Computed values

RuYSi in Pnma, no. 62
functional: r2SCAN
hull distance: 20 meV atom⁻¹
cohesive energy: 5.89 eV atom⁻¹
density of states at the Fermi energy: 0.76 per eV per atom
unrenormalized Sommerfeld coefficient γ0: 5.40 mJ/(mol K²)
mass density: 6.76 g/cm3

pyrophanite (MnTiO3) in R-3
functional: r2SCAN, quasi-harmonic to first order, at constant pressure, with the electrons' part, if any
Cp(300 K) from r2SCAN: 98.0 J/(mol K)
measured: heat capacity 99.85 J/(mol K) (298.15 K, evaluated compilation)

LiSrPu2N4 in Cmcm
functional: r2SCAN
hull distance: 0.0 meV atom⁻¹
cohesive energy: 4.85 eV atom⁻¹
density of states at the Fermi energy: 0.20 per eV per atom
unrenormalized Sommerfeld coefficient γ0: 3.84 mJ/(mol K²)
mass density: 9.27 g/cm3
SOC-corrected formation energy: -1.271 eV atom⁻¹

Mo₁₄VNb in Cmmm, no. 65
functional: r2SCAN
hull distance: 5 meV atom⁻¹
cohesive energy: 5.67 eV atom⁻¹
density of states at the Fermi energy: 0.49 per eV per atom
unrenormalized Sommerfeld coefficient γ0: 18.4 mJ/(mol K²)
mass density: 9.89 g/cm3

VS₂ in R3̄m, no. 166, -0.8% biaxial strain in the (0001) plane
functional: PBEsol+DMFT
coefficient of the T-linear term in the electronic heat capacity: 7.644 mJ/(mol K²)

In₁₂ZnMg₆ in R3̄, no. 148
functional: r2SCAN
hull distance: 70 meV atom⁻¹
cohesive energy: 2.17 eV atom⁻¹
density of states at the Fermi energy: 0.42 per eV per atom
unrenormalized Sommerfeld coefficient γ0: 18.6 mJ/(mol K²)
mass density: 5.80 g/cm3

InZnIr₂Co₂Ti₂ in P4̄m2, no. 115
functional: r2SCAN
hull distance: 18 meV atom⁻¹
cohesive energy: 5.13 eV atom⁻¹
density of states at the Fermi energy: 0.30 per eV per atom
unrenormalized Sommerfeld coefficient γ0: 5.60 mJ/(mol K²)
mass density: 11.37 g/cm3
SOC-corrected formation energy: -0.508 eV atom⁻¹

AlCoFe₇Nb₃ in P3m1, no. 156
functional: r2SCAN
hull distance: 64 meV atom⁻¹
cohesive energy: 5.11 eV atom⁻¹
density of states at the Fermi energy: 0.72 per eV per atom
unrenormalized Sommerfeld coefficient γ0: 20.3 mJ/(mol K²)
mass density: 7.83 g/cm3

Ni₂LaP₂ in I4/mmm, no. 139
functional: r2SCAN
phonon contribution to the entropy (T = 50 K): 15.0 J/(mol K)
phonon contribution to the entropy (T = 100 K): 51.0 J/(mol K)
phonon contribution to the entropy (T = 200 K): 112.5 J/(mol K)
phonon contribution to the entropy (T = 298 K): 156.5 J/(mol K)
phonon contribution to the entropy (T = 600 K): 239.5 J/(mol K)
phonon contribution to the entropy (T = 1000 K): 302.5 J/(mol K)

Ir₅Mn in Cm, no. 8
functional: r2SCAN
hull distance: 60 meV atom⁻¹
cohesive energy: 6.60 eV atom⁻¹
density of states at the Fermi energy: 0.95 per eV per atom
unrenormalized Sommerfeld coefficient γ0: 13.44 mJ/(mol K²)
mass density: 19.94 g/cm3
SOC-corrected formation energy: -0.123 eV atom⁻¹

RhMo in P4/mmm, no. 123
functional: PBEsol
S at 298.15 K: 62.36 J/(mol K)

Ga₆AuAgTi₈ in I4/mmm, no. 139
functional: PBEsol+DMFT
coefficient of the T-linear term in the electronic heat capacity: 40.58 mJ/(mol K²)

RuLiO₃ in R3̄c, no. 167
functional: PBEsol+DMFT
coefficient of the T-linear term in the electronic heat capacity: 10.850 mJ/(mol K²)

TaAu₃Se₄ in P4̄3m, no. 215
functional: r2SCAN
lowest zone-centre optic mode frequency (negative when imaginary): 25.49 cm⁻¹
molar heat capacity at constant pressure and 300 K: 193.76 J/(mol K)
S at 298.15 K: 362.40 J/(mol K)

TaRhNi2 in I-4m2
functional: PBEsol+DMFT
coefficient of the T-linear term in the electronic heat capacity: 8.112 mJ/(mol K²)

Ag₂Ti in Cmcm, no. 63
functional: PBEsol+DMFT
remark: not the ground state
coefficient of the T-linear term in the electronic heat capacity: 8.586 mJ/(mol K²)

marcasite-type OsSb₂
functional: r2SCAN
constant-volume heat capacity at 50 K: 21.3 J/(mol K)
constant-volume heat capacity at 100 K: 49.8 J/(mol K)
constant-volume heat capacity at 200 K: 66.9 J/(mol K)
constant-volume heat capacity at 298 K: 71.1 J/(mol K)
constant-volume heat capacity at 600 K: 73.8 J/(mol K)
constant-volume heat capacity at 1000 K: 74.4 J/(mol K)

NaZnC₂O₆ in R3̄, no. 148
functional: r2SCAN
hull distance: 57 meV atom⁻¹
cohesive energy: 4.99 eV atom⁻¹
density of states at the Fermi energy: 0.22 per eV per atom
unrenormalized Sommerfeld coefficient γ0: 5.2 mJ/(mol K²)
mass density: 3.26 g/cm3

PuLiCs₂At₆ in Fm3̄m, no. 225
functional: r2SCAN+rVV10
hull distance: 37 meV atom⁻¹
density of states at the Fermi energy: 1.02 per eV per atom
unrenormalized Sommerfeld coefficient γ0: 24.0 mJ/(mol K²)
mass density: 6.34 g/cm3
SOC-corrected formation energy: -1.208 eV atom⁻¹

MnFe in P-6m2
functional: PET-OMAD-S (machine-learned potential)
S at 298.15 K: 47.52 J/(mol K)

CuPd₃Ba₂ in R3̄m, no. 166
functional: r2SCAN
hull distance: 52 meV atom⁻¹
cohesive energy: 3.85 eV atom⁻¹
density of states at the Fermi energy: 0.50 per eV per atom
unrenormalized Sommerfeld coefficient γ0: 7.08 mJ/(mol K²)
mass density: 8.59 g/cm3

La3Rh4Ge4 in Immm
functional: r2SCAN
hull distance: 0.0 meV atom⁻¹
cohesive energy: 5.45 eV atom⁻¹
density of states at the Fermi energy: 0.48 per eV per atom
unrenormalized Sommerfeld coefficient γ0: 12.5 mJ/(mol K²)
mass density: 8.24 g/cm3
measured: density 8.32 g/cm³ (U3Ni4Si4 type)

NiCo₂Zr in P4/mmm, no. 123
functional: r2SCAN
hull distance: 125 meV atom⁻¹
cohesive energy: 5.11 eV atom⁻¹
density of states at the Fermi energy: 0.55 per eV per atom
unrenormalized Sommerfeld coefficient γ0: 5.24 mJ/(mol K²)
mass density: 8.54 g/cm3

GdOs2Al2B in P4/mmm
functional: r2SCAN
hull distance: 15 meV atom⁻¹
cohesive energy: 6.17 eV atom⁻¹
density of states at the Fermi energy: 0.35 per eV per atom
unrenormalized Sommerfeld coefficient γ0: 4.98 mJ/(mol K²)
mass density: 10.36 g/cm3
SOC-corrected formation energy: -0.549 eV atom⁻¹

amorphous Ti61Nb39 oxide
functional: r2SCAN+rVV10
remark: a learned potential made the glass
phonon entropy Sph (T = 300 K): 2.15 k_B per atom
zero point energy EZP: 73.7 meV atom⁻¹

Sr₅OSe₄ in I4, no. 79
functional: r2SCAN+rVV10
constant-volume heat capacity at 50 K: 99 J/(mol K)
constant-volume heat capacity at 100 K: 183 J/(mol K)
constant-volume heat capacity at 200 K: 229 J/(mol K)
constant-volume heat capacity at 298 K: 240 J/(mol K)
constant-volume heat capacity at 600 K: 247 J/(mol K)
constant-volume heat capacity at 1000 K: 249 J/(mol K)

Ni₈Co₃ in C2/m, no. 12
functional: r2SCAN, harmonic, at constant volume
constant-volume heat capacity at 298 K (r2SCAN, harmonic approximation): 251 J/(mol K)

W₇Nb in P4/mmm, no. 123
functional: PBEsol+DMFT
coefficient of the T-linear term in the electronic heat capacity: 7.104 mJ/(mol K²)

SnInCu in F4̄3m, no. 216
functional: PET-OMAD-S (machine-learned potential)
lowest zone-centre optic mode frequency (negative when imaginary): 121.8 cm⁻¹
average linear CTE at 300 K: 21.72 ×10⁻⁶ K⁻¹
Grüneisen coefficient at a temperature of 300 K: 2.203
molar heat capacity at constant pressure and 300 K: 76.08 J/(mol K)
S at 298.15 K: 130.05 J/(mol K)

In₀.₅₉Sn₀.₄₁O₁.₇₁ glass
functional: r2SCAN+rVV10
remark: a learned potential made the glass
phonon entropy Sph (T = 300 K): 2.56 k_B per atom
zero point energy EZP: 63.8 meV atom⁻¹

HBO₂ in P1, no. 1
functional: a learned potential, harmonic, at constant volume, without any electrons' part, on a structure that the potential relaxed and DFT didn't
lattice specific heat Cv at 298 K (harmonic phonons, ML potential): 42.4 J/(mol K)
measured: HBO2 (phase not stated): heat capacity 54.39 J/(mol K) (298 K)

SnAlMo₆ in Pm3̄, no. 200
functional: r2SCAN
hull distance: 32 meV atom⁻¹
cohesive energy: 5.18 eV atom⁻¹
density of states at the Fermi energy: 0.55 per eV per atom
unrenormalized Sommerfeld coefficient γ0: 10.32 mJ/(mol K²)
mass density: 9.44 g/cm3
SOC-corrected formation energy: -0.095 eV atom⁻¹